DFT results

compound & symmetry & case & functional & remark & result & expt. \\
\hline
LaNa₆Sb₃ & R-3m & temperature: 900, bands: hse06, doping: 19 & Boltzmann transport in two models of scattering (r²SCAN's bands fitted to HSE06's, with spin-orbit coupling) & - & two-signed Seebeck coefficient at 900 K 255 μV/K & - \\
ordered Cd₀.₇₅Zn₀.₂₅Se & P3m1 & - & GLLB-SC & - & calculated smallest direct gap 1.461 eV & - \\
AgGeSiP₃ & Cm & holes & r²SCAN + spin-orbit coupling & The undoped crystal's own electrons and holes change the coefficient by 10 μV/K or more up to 10²⁰ per cm³ at 300 K, up to 10²⁰ at 600 K and up to 10²⁰ at 900 K, and the second set's often at heavier doping and lower temperature too. Those values, of which some even have their sign reversed, hang on the overlap, and on giving electrons and holes the same relaxation time. r2SCAN can close a real gap. HSE06 gives these bands a gap of 0.31 eV & Seebeck coefficient at 300 K (doping 1e+18 per cm³) -32 μV/K; Seebeck coefficient at 300 K (doping 1e+19 per cm³) -20 μV/K; Seebeck coefficient at 300 K (doping 1e+20 per cm³) 69 μV/K; Seebeck coefficient at 300 K (doping 1e+21 per cm³) 23 μV/K & - \\
Al₃Ga₂Sr & C2/m & - & DFT (r2SCAN) & - & colour CIELAB (L*) 84; colour CIELAB (a*) 0.00; colour CIELAB (b*) -1; colour CIELAB (C*) 1 & - \\
SiGe (Ge content 50%)/SiSn (Sn content 6.25%) heterojunction grown on Si₀.₅Ge₀.₅(001) & - & - & HSE06 + spin-orbit coupling & - & electron barrier from the first layer into the second -0.302 eV; hole barrier from the first layer into the second 0.193 eV; calculated first layer's gap 0.968 eV; calculated second layer's gap 0.859 eV & - \\
rock-salt NaF & Fm-3m & - & DFT (r2SCAN) & - & bulk modulus 54 GPa & bulk modulus 45.7 GPa \\
zirconium ditelluride (0001) deposited on Ti₂AlC(0001) & - & - & r²SCAN+rVV10 & - & work of separation 2.06 J/m²; shortest distance across 2.66 Å; contact potential 0.223 eV & - \\
PtSn₂S₆ & C2/m & -1.5% (001) biaxial strain, out-of-plane dimension fixed & optPBE-vdW & - & calculated band gap 1.2 eV & - \\
PuCdNa₂S₄ & P2/m & - & hybrid DFT (HSE06) & - & calculated least direct gap 1.58 eV & - \\
PaCrSe₄ & C2/c & - & DFT (r2SCAN) & - & electron density of states mass 2.5 m_e; effective density of conduction states at 300 K 1e+20 per cm³; distance to the next conduction band of its spin 0.00 eV; distance to the conduction bottom of the other spin 0.44 eV; hole mass 0.74 m_e; hole density of states mass 0.79 m_e & - \\
IrRhZnSn & F-43m & (110) surface, 6.6 Å film & TM & - & work function 4.8 eV & - \\
PdHoLaSe₃ & P2₁/m & - & DFT (r2SCAN) & - & mean Bader charge (La) 1.79 e; mean Bader charge (Ho) 1.84 e; mean Bader charge (Pd) -0.27 e; mean Bader charge (Se) -1.12 e & - \\
La₂SrSi₆ & P6/mmm & - & DFT (r2SCAN) & - & plasma frequency 5.25 eV; rms Fermi velocity 6.33 ×10⁵ m/s; resistivity times mean free path 11.9 ×10⁻¹⁶ Ω m²; lowest plasma frequency 3.48 eV; highest plasma frequency 5.94 eV; resistivity times mean free path along best axis 9.53 ×10⁻¹⁶ Ω m² & - \\
MoTlHCl₆ & P1 & - & r²SCAN+U+rVV10 & - & net moment 0.0 μB per atom & - \\
Pd4Te & P-421c & (001) surface, 11.5 Å film & DFT (PBEsol) & - & density of states within about 0.2 eV of the Fermi level 0.671 states/eV per atom & - \\
ReTlNaF₆ & P-31c & - & DFT (r2SCAN) & - & sizes of spin moments (with spin-orbit coupling, Re) 1.45 μB & - \\
ScHfNO2 & I212121 & +1% biaxial strain in the (001) plane & mBEEF & - & mean electron mass 0.71 electron masses & - \\
BaEu2F8 & C2/m & - & r²SCAN shifted to the HSE06 gap & - & refractive index at 589 nm (at 31° from c) 1.51; refractive index at 589 nm (at 20° from a) 1.53; refractive index at 589 nm (along b) 1.53 & - \\
ZnAg₂F₆ & P2₁/c & - & DFT (r2SCAN) & - & elastic constant (C46) 1.3 GPa & - \\
IrYLa₂ & Pnma & - & DFT (r2SCAN) & - & states at the Fermi level per eV per atom of its element (La 5d) 0.90; states at the Fermi level per eV per atom of its element (La 4f) 0.084; states at the Fermi level per eV per atom of its element (Y 4d) 0.83; states at the Fermi level per eV per atom of its element (Ir 5d) 0.23 & - \\
Zr₂HfCa₃N₆ & C2/m & - & DFT (r2SCAN) & - & quadrupole coupling size (Zr) 12.9 MHz; highest NQR line (Zr) 3.85 MHz & - \\
B2 AuZn & Pm-3m & - & DFT (r2SCAN) & - & unscreened plasma energy of free electrons 9.66 eV; plasmonic quality −ε1/ε2 at 633 nm 1.0; sunlight absorbed by an opaque piece 18 %; daylight through a 10 nm film 28 %; mean interband ε2 from 800 to 2500 nm 10 & - \\
V2C & Pbcn & C and V on each other's sites, charge: 0 & DFT (r2SCAN) & ends as another defect, in which an exchanged atom lies far from the site that it was given & energy to exchange two nearby atoms 7.77 eV & - \\
Ti2Ru3As2 & R3m & (10-11) surface, ending in half a plane of As over Ti, from the bulk band edges & DFT (r2SCAN) & - & surface ionization energy 3.7 eV & - \\